Table 7. Ionization energy of some elements
Element	IE (kJ/mol)
Ho	581
Er	589
Tm	597
Yb	603
Lu	524
Hf	659
Ta	728
W	759
Re	756
Os	814